Lu₅Y₁₁O₂₄ (space group P1, No. 1) was studied in r²SCAN, where its refractive indices for light polarised (at θ = 45° from z and φ = 19° from x) equals 1.944, its refractive indices for light polarised (at θ = 66° from z and φ = −97° from x) equals 1.945 and its refractive indices for light polarised (at θ = 54° from z and φ = 154° from x) equals 1.947.
Within r2SCAN and r2SCAN+rVV10, ordered Mg₀.₂Cd₀.₈S (space group I-4, No. 82) is found to have a static permittivity of 8.2.
CuIn5S8 (space group P-42m) was studied in HSE, where its calculated least direct gap equals 1.54 eV and its calculated band gap with spin-orbit coupling equals 1.51 eV. When CuIn5S8 (alloy, Fd-3m) is measured, the smallest direct gap is 1.62 eV (300 K, photoresponse edge of a surface barrier) and the band gap is 1.35 eV (0 K, intrinsic resistivity and Hall effect).
Within HSE, AsIn₂AlO₆ (space group R3, No. 146) is found to have a calculated smallest direct gap of 3.992 eV.
Within PBEsol on HSE06 bands, electrons in 2H-SnS2 (space group P-3m1) (remark: The power factor isn't converged with the carriers' mesh of wavevectors) is found to have a highest phonon energy of 43 meV.
Within r²SCAN, Sc₂Si₃ (space group Fdd2, No. 43) is found to have a reflectance (450 nm) of 54 %, a reflectance (550 nm) of 56 %, a reflectance (633 nm) of 57 % and a reflectance (650 nm) of 57 %.
low-temperature Mn₄Al₁₁ was studied in r²SCAN, where its resistivity times mean free path along worst axis equals 44.0 ×10⁻¹⁶ Ω m² and its spin polarisation of current equals 2 %.
Within r²SCAN, ordered Mg₀.₄Zn₀.₆S₀.₆Se₀.₄ (space group R3m, No. 160) (remark: without LO-TO splitting) is found to have a top optical phonon of 400 cm⁻¹.